DFT results

Task: estimate the r2SCAN+rVV10 with HSE06 band edges result for Fm-3m Pt(111) on Fm-3m CeO2(111), fit 3 (remark: this method failed a lab check: a barrier's change between two metals on one substrate).
Answer: Schottky barrier height for electrons 0.778 eV and Schottky barrier height for holes 2.70 eV

Q: What does r2SCAN give for tetragonal PtHg in No. 123?
A: The ρλ along the worst axis is 15.0 ×10⁻¹⁶ Ω m².

Q: What does r2SCAN with HSE06 band edges give for Al replacing Zn in hexagonal CaZnOS in No. 186 (at the allowed chemical potentials that minimize its formation energy) (remark: further charges may be stable)?
A: The formation energy E_f of the defect with charge +1 for a Fermi level at the top of the valence band is -0.34 eV and the formation energy E_f of the defect with charge -1 for a Fermi level at the top of the valence band is 7.45 eV.

Task: estimate the r2SCAN+rVV10 result for NbMoS4 in Cmm2.
Answer: 4d orbital population per Nb atom (occupied states) 4.0, 4d orbital population per Mo atom (occupied states) 5.1, centre of gravity of the occupied Mo 4d states with respect to the top of the valence band -2.90 eV, 3p orbital population per S atom (occupied states) 4.3 and centre of gravity of the occupied S 3p states with respect to the top of the valence band -3.05 eV

Task: estimate the r2SCAN result for rhombohedral Na₃Cr₃VSe₈ in No. 166.
Answer: 3d orbital population per Cr atom (occupied states) 4.7, centre of gravity of the occupied Cr 3d states with respect to the Fermi energy -2.25 eV, 3d orbital population per V atom (occupied states) 3.6, centre of gravity of the occupied V 3d states with respect to the Fermi energy -1.97 eV, 4p orbital population per Se atom (occupied states) 4.8 and centre of gravity of the occupied Se 4p states with respect to the Fermi energy -2.78 eV

Task: estimate the PBEsol result for tetragonal InHCl in No. 139 (under an applied pressure of 4 GPa).
Answer: lowest q = 0 optical phonon frequency ν_opt (minus sign if imaginary) 39.02 1/cm

Task: estimate the r2SCAN result for tetragonal Cu₂BeSnSe₄ in No. 82.
Answer: volumetric mass density 5.50 g/cc, decomposition energy (negative if stable) 19 meV atom⁻¹ and cohesive energy of the solid 3.60 eV atom⁻¹

Q: What does HSE06 give for monoclinic InAl₃SbAs₃ in No. 6?
A: The average volume per atom is 25.8 Å³ per atom.

Q: What does r2SCAN+U give for rhombohedral CuCrF₆ in No. 148?
A: The effective mass of electrons is 9.30 m₀.

Task: estimate the r2SCAN with spin–orbit coupling result for holes in BeCdSn2As4 in I-42m (remark: The undoped crystal's own electrons and holes change the coefficient by 10 μV/K or more up to 10¹⁹ per cm³ at 600 K and up to 10²⁰ at 900 K, and the second set's often at heavier doping and lower temperature too. Those values, of which some even have their sign reversed, hang on the gap, and on giving electrons and holes the same relaxation time. r2SCAN usually makes a gap too narrow. HSE06 gives these bands a gap of 0.60 eV).
Answer: maximum power factor divided by relaxation time at 300 K with a Seebeck coefficient magnitude of at least 100 μV/K 6.6 ×10¹⁰ W/(m K² s) and maximum power factor divided by relaxation time at 600 K with a Seebeck coefficient magnitude of at least 100 μV/K 28 ×10¹⁰ W/(m K² s)

Task: estimate the r2SCAN result for triclinic Ge₃(PO₄)F₃ in No. 1.
Answer: highest polar LO phonon frequency 1119 1/cm

Task: estimate the r2SCAN result for monoclinic Sc₃Hf₂N₄ in No. 12.
Answer: modulus of rigidity (G) 128 GPa, Young's modulus 314 GPa, Poisson ratio 0.22, volumetric mass density 7.89 g/cc, bulk modulus (K) 189 GPa and universal anisotropy index (5G_V/GR + KV/KR − 6) 0.17

Q: What does r2SCAN and r2SCAN+rVV10 give for monoclinic Zr₂Se₃S₃ in No. 6 (remark: signs depend on the cell's orientation)?
A: The r11^el is 2.95 pm/V, the r51^el is -0.60 pm/V, the r13^el is -0.35 pm/V, the r31^el is -0.58 pm/V, the r33^el is -0.75 pm/V and the r53^el is -0.38 pm/V.

Q: What does r2SCAN give for the tetragonal Ti₂Mn₂CoIrSi₂(101) surface in No. 115 (terminated by 2 Ti over CoIr, from the bulk band edges)?
A: The surface EA is 3.06 eV.

Task: estimate the r2SCAN+U result for orthorhombic NaMnO₂ in No. 59.
Answer: average on-site force constant of Na 75 N/m, average on-site force constant of Mn 322 N/m and average on-site force constant of O 190 N/m

Task: estimate the r2SCAN+rVV10 result for rhombohedral CaTb₆PtI₁₂ in No. 148 (remark: 4f moments left out).
Answer: magnetic moment 0.00 Bohr magnetons per atom

Task: estimate the r2SCAN+rVV10 result for amorphous B₁₁Si₈₉ (density 2.267 g/cm³) (remark: a learned potential made the glass).
Answer: minimum thermal conductivity at 300 K (Cahill-Pohl model) 1.1 W/mK, high-temperature limit of the Cahill-Pohl minimum thermal conductivity 1.3 W/mK, longitudinal sound velocity 7.79 km/s and shear sound velocity 4.52 km/s

Task: estimate the r2SCAN result for tetragonal Y₂Au₄InAl₃ in No. 115.
Answer: average volume of yttrium atoms by Bader partitioning 16.8 Å^3, average volume of gold atoms by Bader partitioning 30.5 Å^3, average volume of indium atoms by Bader partitioning 20.0 Å^3 and average volume of aluminum atoms by Bader partitioning 9.1 Å^3

Q: What does r2SCAN+rVV10 give for orthorhombic C₁₄H₁₀CdN₆Zn in No. 66?
A: The average volume of cadmium atoms by Bader partitioning is 14.7 Å^3, the average volume of zinc atoms by Bader partitioning is 12.2 Å^3, the average volume of carbon atoms by Bader partitioning is 12.2 Å^3, the average volume of nitrogen atoms by Bader partitioning is 19.6 Å^3 and the average volume of hydrogen atoms by Bader partitioning is 7.1 Å^3.

Q: What does PBEsol give for trigonal BaMgAu₂Zn₂ in No. 164?
A: The DOS near EF (about ±0.2 eV) is 0.495 states/eV per atom, the isotropic shear modulus μ (Hill approximation) is 23.92 GPa, the VRH Young's modulus is 63.71 GPa, the elastic tensor component C11 is 120.8 GPa, the elastic tensor component C12 is 58.34 GPa and the elastic tensor component C13 is 36.72 GPa.

Q: What does GAM give for orthorhombic ZrW₃B₄ in No. 25?
A: The average volume per atom is 10.7 Å³ per atom.

Task: estimate the r2SCAN+rVV10 result for Pm-3m NdZn(111) on R-3m Ca2Pt3O8(0001).
Answer: shortest interatomic distance across the interface 1.92 Å and interfacial dipole shift 0.44 eV

Q: What does r2SCAN give for tetragonal Ca₂RhIn₈ in No. 123?
A: The Im ε_inter at ħω = 0.5 eV is 83, the Im ε_inter at ħω = 0.75 eV is 82, the Im ε_inter at ħω = 1 eV is 60, the Im ε_inter at ħω = 1.25 eV is 45, the Im ε_inter at ħω = 1.5 eV is 41 and the Im ε_inter at ħω = 2 eV is 23.

Task: estimate the r2SCAN+U result for V2O3 in Ibca.
Answer: average volume per atom 10.4 Å³ per atom
As measured, V2O3 (R-3c) has a volume of 9.91 Å³/atom (diffraction).